[r2SCAN+rVV10] P-6m2 WN(10-10) on I4/mmm PbF4(001) (remark: this method failed a lab check: work of separation): work of separation (WoS) = 2.15 J m-2
[MS-PBEl] TiB in P21/m: average volume per atom = 10.7 Å³/atom [expt.: TiB (Pnma): volume = 10.67 Å³/atom (diffraction)]
[DFT-PBEsol] anatase hafnium dioxide, +2% [001] uniaxial strain: min. optical phonon freq. at Γ (imag. as negative) = 115.5 cm-1, lattice thermal conductivity at 300 K, averaged over x, y and z = 15.73 W m⁻¹ K⁻¹, κL perpendicular to c at 300 K = 19.30 W m⁻¹ K⁻¹, c-axis κ_lat at 300 K = 8.596 W m⁻¹ K⁻¹, isotopically pure lattice thermal conductivity κ_pure at 300 K, averaged over x, y and z = 15.79 W m⁻¹ K⁻¹ [expt.: unstrained HfO2 (monoclinic, P21/c): thermal conductivity = 1.67 W/(m K) (311 K), thermal conductivity = 1.14 W/(m K); unstrained HfO2 (phase not stated): thermal conductivity = 1.14 W/(m K) (298 to 698 K)]
[r2SCAN+rVV10] LiSn4Te5 in C2/m: D_calc = 6.22 g/cm3, decomposition energy (negative if stable) = 4 meV per atom, cohesive energy of the solid = 3.20 eV atom⁻¹, N(EF) = 0.35 per eV per atom
[hybrid DFT (HSE06)] Nb4AlC2As in P-6m2, (11-20) surface plane, 8.0 Å thick layer: WF = 3.75 eV
[DFT (r2SCAN)] SrCu4Zn4 in I4/m (remark: elastically unstable): elastic constant C11 = 91.9 GPa, elastic constant C12 = 94.6 GPa, elastic constant C13 = 48.5 GPa, elastic constant C33 = 178 GPa, elastic constant C44 = 17.6 GPa, elastic constant C66 = 57.9 GPa
[DFT (r2SCAN)] ZrZn11Ga in C2/m: ħω_p (intraband, unscreened) = 5.02 eV, smallest eigenvalue of the unscreened plasma frequency tensor = 4.75 eV, lowest plasmon energy = 13.41 eV, absorptance averaged over the solar spectrum in the opaque limit = 37 %, T_lum (film thickness 10 nm) = 9 %, hyperbolic spectral bandwidth Δ(ħω) = 0.00 eV
[hybrid DFT (HSE06)] zincblende gallium(III) arsenide in F-43m, complex of a Zn dopant on a Ga site and a Te dopant on an As site: Eb (EF at the VBM, positive means attraction) = 0.47 eV, Eb (EF at midgap, positive means attraction) = 0.47 eV, Eb (EF at the CBM, positive means attraction) = 0.47 eV, Eb (neutral defects, positive means attraction) = 1.82 eV
[r2SCAN shifted to the HSE06 gap] Nb2Ir2GaBi in I-42d: calculated optical absorption onset relative to Eg = 0.43 eV, photon energy hν at the 10 per micron onset of direct absorption = 1.99 eV, direct absorption coefficient at 589 nm = 24 per μm, ideal solar cell efficiency η (thickness L = 0.5 μm, direct absorption) = 20.8 %
[DFT (r2SCAN)] BaAu2ZnIn in I-4m2: spectral position of the reflectivity minimum = 660 nm, R at the reflectance dip = 63 %
[DFT (r2SCAN)] IrSiS in P21/c: average QTAIM charge of Ir = -1.05 e, average QTAIM charge of Si = 1.85 e, average QTAIM charge of S = -0.80 e
[r2SCAN+U+rVV10] VOBr (vanadium(III) oxybromide) in Pmmn, temperature: 600 K: v_median of heat carriers along the axis of smallest κ = 1.4 km/s, median τph (heat carriers, lowest-κ direction) = 19 ps
[r2SCAN+rVV10] Tl3Y2PaS6 in C2/m: calculated Eg (with SOC) = 0.00 eV
[DFT (r2SCAN)] Ti(PO4)F in C2/c: dimensionless Fröhlich coupling strength for electrons = 4.31, Eb (electron polaron) = 411 meV, hole Fröhlich parameter αh = 6.40, mean longitudinal optical phonon energy = 89 meV
[r2SCAN+rVV10] CoIn4 in P4/mmm: calculated energy gap = 0.00 eV
[DFT (r2SCAN)] Sc2Mg in I4/mmm: number of interstitial electrons per formula unit = 0.49